DFT results

We ran DFT (r2SCAN) on NbNiAuZn intermetallic (space group P4mm) and found that its mean atoms-in-molecules (AIM) basin volume for Nb is 14.3 Å^3, its mean atoms-in-molecules (AIM) basin volume for Ni is 13.2 Å^3, its mean atoms-in-molecules (AIM) basin volume for Au is 19.4 Å^3 and its mean atoms-in-molecules (AIM) basin volume for Zn is 11.6 Å^3.
When RbPdF3 (space group Pm-3m) is calculated with r²SCAN shifted to the HSE06 gap, the static refractive index n(0) is 1.88, the high-frequency dielectric constant ε_∞ is 3.52, the RI at 589 nm is 1.98, the Abbe value is 10, the direct absorption onset at α = 1 μm⁻¹ is 4.03 eV and the computed optical absorption onset relative to E_g is 0.42 eV.
We ran DFT (r2SCAN) on LaPd2Ge2 (lanthanum palladium germanide) (space group I4/mmm) and found that its real part of the dielectric function at 633 nm is -0.67 and its imaginary part of the dielectric constant at a wavelength of 633 nm is 7.7.
We ran optB86b-vdW on celestine (SrSO4) (space group Pnma) and found that its enthalpy of formation is -2.4 eV per atom. Measurements on SrSO4 (Pnma) find a formation enthalpy of -1450 kJ/mol (at 298 K).
When C27H33N3O5 (space group P1) is calculated with r²SCAN+rVV10, the conduction-band effective mass is 3.50 m0.
When rock-salt InAs (space group Fm-3m) (-3% uniaxial strain along [110]) is calculated with DFT-PBEsol (remark: doubtful), the strain energy per atom is 5.102 meV per atom.
We ran r²SCAN+rVV10 with HSE06 band edges on a substitutional nitrogen impurity at the sulfur site in barium hexathiohypodiphosphate (space group P2_1/c) (4e (0.14, 0.21, 0.96), under optimal growth conditions for forming this defect) and found that its formation energy ΔE_f with the Fermi level at the center of the bandgap is 1.59 eV.
When PdIn2 intermetallic (space group Fm-3m) is calculated with DFT (LDA), the single-crystal elastic constant C44 is 30.66 GPa, the Poisson's ratio ν_H in the Hill approximation is 0.372, the polycrystalline longitudinal sound velocity is 3.959 km/s, the polycrystalline transverse sound velocity is 1.785 km/s and the θ_D from the mean sound velocity is 218.7 K.